Simulation summary

## trigonal ordered Hf0.75Zr0.25Se2 (space group #164), 2D sheet, 1-layer
MACE-MPA-0+D3(BJ) (machine-learned potential) results
energy of cleavage: 0.4 J m⁻²

## MoC/HfO2 (1.8 nm)/SiO2 (0.7 nm) with 1 Al in the cap plane and 2 Pt in the contact plane
LDA results
Vth: 0.625 V
common logarithm of the gate leakage current per unit area: -5.79 A/cm²
channel charge density: 1.12 10¹²/cm²
EWF: 4.83 eV
interface separation work (W_sep): 3.56 J m⁻²

## rock-salt lead polonide, (311)-oriented surface
r2SCAN+rVV10 results
surface energy: 0.4 J m⁻²

## trigonal LiMg2N3Sr2 (space group #156)
r2SCAN+rVV10 results
formation energy: -0.8 eV per atom

## thallium indium disulfide-II
r2SCAN+rVV10 results
V/N: 24 Å³ per atom
experimental value: volume = 23.39 Å³/atom (diffraction)

## tetragonal BiLi2Sn (space group #123), wavelength: 633, thickness: 10
PBEsol results
CIELAB b*: 10
CIELAB chroma C*_ab: 12
total solar absorptance of a smooth, flat surface: 18 %
visible light transmittance of a film 10 nm thick: 54 %
reflectivity difference ΔR between polarisations at λ = 633 nm: 27 points

## magnesia
GW (G0W0@PBE) results
calculated min. direct gap: 7.225 eV
experimental value: band gap = 7.8 eV (magnesia)

## La3PTe2 (space group I4/mmm), (110) surface, 9.5 Å film
MACE-MPA-0 (machine-learned potential) results
surface energy: 0.4 J m⁻²

## hexagonal CsTe3V (space group #194)
PBE results
largest atomic magnetic moment: 0.91 μB
magnetisation μ_0M: 0.00 T
absolute spin polarisation at the Fermi level: 0.0 %
energy of the lowest non-ferromagnetic order relative to the ferromagnetic state: -3 meV per magnetic atom

## orthorhombic Ba2O9SrTi3 (space group #35)
PET-MAD corrected by r2SCAN results
average coefficient of linear thermal expansion between 300 K and 1200 K from MD simulations using a DFT-corrected machine-learning potential: 13.4 ppm/°C
magnitude of the mean linear thermal expansion coefficient from 300 to 1200 K: 13.4 ppm/°C
difference between the largest and smallest axial thermal expansion coefficients over 300–1200 K from molecular dynamics with a DFT-corrected potential: 4.8 ppm/°C

## CaFe2Co3 (space group P6/mmm)
PBE results
density: 6.34 g/cm^3
energy relative to competing phases: 96 meV per atom
E_coh: 4.41 eV per atom
D(E_F): 0.81 per eV per atom

## tetragonal Cu6Ir3Sc2Zn6 (space group #139)
r2SCAN results
density: 10.35 g/cm^3
E_coh: 3.96 eV per atom
D(E_F): 0.34 per eV per atom

## tetragonal strontium squarate (space group #140)
r2SCAN results
V/N: 12 Å³ per atom

## Tl2SeO3 (space group P-3)
HSE06 results
calculated electronic band gap: 3.1 eV

## tetragonal CdMgPd (space group #129)
PBEsol results
V/N: 19 Å³ per atom

## trigonal Mg2Sb2Sr (space group #164)
HSE06@PBE results
calculated min. direct gap: 2.146 eV